Formula & Space group & Case & Functional & Remark & Result & experimental value \\
\hline
orthorhombic ordered Ba$_{0.5}$Ca$_{0.5}$Pb$_{2}$ & Pnma & - & HSE06 & - & calculated electronic band gap 0.00 eV & - \\
orthorhombic BaCaGa$_{4}$O$_{8}$ & Imm2 & Ga vacancy, in the growth environment that most promotes this defect & r2SCAN with HSE06 band edges & - & E$_{form}$ at the VBM (q = +3) 1.27 eV; E$_{form}$ at the VBM (q = +2) 1.82 eV; E$_{form}$ at the VBM (q = +1) 3.02 eV; E$_{form}$ at the VBM (q = 0) 5.39 eV; E$_{form}$ at the VBM (q = -1) 7.48 eV; E$_{form}$ at the VBM (q = -2) 10.32 eV & - \\
tetragonal Ag$_{4}$Zn$_{4}$Ga & I4/mmm & - & r2SCAN & - & Bader volume averaged over Ag sites 17.5 Å3; Bader volume averaged over Zn sites 14.0 Å3; Bader volume averaged over Ga sites 15.1 Å3 & - \\
rhombohedral SiC$_{2}$ & R$\bar{3}$m & - & r2SCAN & - & modulus of rigidity (G) 25 GPa; Young's modulus of elasticity 66 GPa & - \\
orthorhombic LiCuThS$_{3}$ & Cmcm & - & r2SCAN shifted to the HSE06 gap & - & direct absorption onset at α = 1 μm⁻¹ 2.99 eV; calculated absorption edge offset above E$_{g}$ 0.39 eV; direct absorption onset at α = 10 μm⁻¹ 3.58 eV; α$_{dir}$(589 nm) 0.00 per μm; ideal solar conversion efficiency of a 0.5 micron thick PV cell without phonon-assisted absorption 4.1 % & - \\
Mn6Fe3CoGe6 & P312 & - & r2SCAN & - & total magnetic moment per atom 1.65 μB per atom & - \\
triclinic AgCuNiF$_{6}$ & P$\bar{1}$ & - & r2SCAN+U & - & E$_{hull}$ 25 meV atom⁻¹; volumetric mass density 5.05 g cm⁻³ & - \\
CsCdAsO4 & R-3 & - & r2SCAN & - & electron DOS effective mass 0.45 mₑ; effective density of states in the conduction band at 300 K 7.6e+18 cm^-3; energy separation to the next conduction band 2.25 eV; hole effective mass 8.3 mₑ; hole DOS effective mass 9.8 mₑ; N$_{v}$ at 300 K 7.7e+20 cm^-3 & - \\
monoclinic Y$_{2}$Zr$_{2}$N$_{3}$ & C2/m & - & r2SCAN & - & calculated electronic band gap 0.00 eV & - \\
L10 MnPt & - & - & HSE06 & - & spin moment of manganese 4.31 μ_B & ordered moment 4.3 μB (powder, for Mn, 295 K, neutron diffraction) \\
Hf2NiSi2 & C2/m & - & r2SCAN & - & E$_{f}$ -0.90 eV/atom & - \\
Y5ScN6 & C2/m & at 300 K & r2SCAN & - & 50% thermal conductivity accumulation frequency 89 cm-1; 90% thermal conductivity accumulation frequency 242 cm-1 & - \\
a-Fe$_{0.68}$B$_{0.16}$Ni$_{0.1}$Mo$_{0.04}$Si$_{0.02}$ & - & - & r2SCAN & a learned potential made the glass & specific heat capacity in the harmonic approximation at 100 K 0.231 kJ/(kg K); specific heat capacity in the harmonic approximation at 150 K 0.325 kJ/(kg K); specific heat capacity in the harmonic approximation at 200 K 0.380 kJ/(kg K); specific heat capacity in the harmonic approximation at 250 K 0.414 kJ/(kg K); specific heat capacity in the harmonic approximation at 300 K 0.436 kJ/(kg K); specific heat capacity in the harmonic approximation at 400 K 0.461 kJ/(kg K) & - \\
tetragonal ordered Hf$_{0.5}$Ti$_{0.5}$Au & P4mm & -2.25% equibiaxial strain in (001) & r2SCAN+D3(BJ)-ATM & - & volume per atom 17.6 Å³/atom & - \\
kesterite-type Cu$_{2}$ZnGeSe$_{4}$ & - & (110) face, top layer CuGeSe$_{2}$, then CuZnSe$_{2}$ and, on the other side, top layer CuZnSe$_{2}$, then CuGeSe$_{2}$ & r2SCAN & - & surface energy averaged over both terminations 0.50 J/m^2; isotropic part of the mean tensile surface stress 0.5 N/m & - \\
tetragonal BaSrOTe & P4/nmm & - & r2SCAN+rVV10 & - & electron effective mass m* 0.37 mₑ & - \\
monoclinic Cu$_{2}$CdSiSe$_{2}$S$_{2}$ & C2 & N on the S site, in the growth environment that most promotes this defect & r2SCAN with HSE06 band edges & further charges may be stable & E$_{form}$ at the VBM (q = 0) 2.90 eV; E$_{form}$ at the VBM (q = -1) 3.47 eV & - \\
orthorhombic ordered Hf$_{1.5}$Zr$_{0.5}$N & Amm2 & - & SevenNet-0 (machine-learned potential) & - & volume per atom 15.8 Å³/atom & - \\
monoclinic BaMg$_{3}$(P$_{2}$O$_{7}$)$_{2}$ & P2$_{1}$/c & for T = 300 K & r2SCAN & - & phonon frequency at 50% of cumulative κ$_{lat}$ (grain size 100 nm) 65 cm-1; phonon frequency at 90% of cumulative κ$_{lat}$ (grain size 100 nm) 240 cm-1 & - \\
orthorhombic YCrO$_{3}$ & Pnma & - & r2SCAN+U & - & Bader volume averaged over Y sites 11.9 Å3; Bader volume averaged over Cr sites 7.5 Å3; Bader volume averaged over O sites 11.8 Å3 & - \\
Cs2Li2NiF6 & C2/m & - & r2SCAN+U & - & electron effective mass m* 10.00 mₑ & - \\
Rh$_{3}$Sn$_{4}$ & - & (100)-oriented slab, approx. thickness 12 Å, Ni instead of the outermost Rh & PBEsol & - & near-Fermi-level density of states (DOS, window half-width ≈ 0.2 eV) 0.579 states/eV per atom & - \\
tetragonal CaBi$_{2}$O$_{6}$ & P4$_{2}$/mnm & - & r2SCAN & - & volumetric mass density 7.24 g cm⁻³; E$_{hull}$ (compound itself excluded from the hull) 55 meV atom⁻¹; E$_{coh}$ per atom 4.08 eV/atom & - \\
CsCl-type TiTc & - & - & r2SCAN & - & plasma frequency 7.7 eV; square root of the mean-square Fermi velocity 0.66 ×10⁶ m/s; D(E$_{F}$) including both spins 0.78 per eV per atom; electron-phonon coupling parameter λ$_{ep}$ 0.45; electron-phonon coupling parameter for transport 0.44; phonon energy at 50% of the integrated transport EPC strength λ$_{tr}$ 22 meV & - \\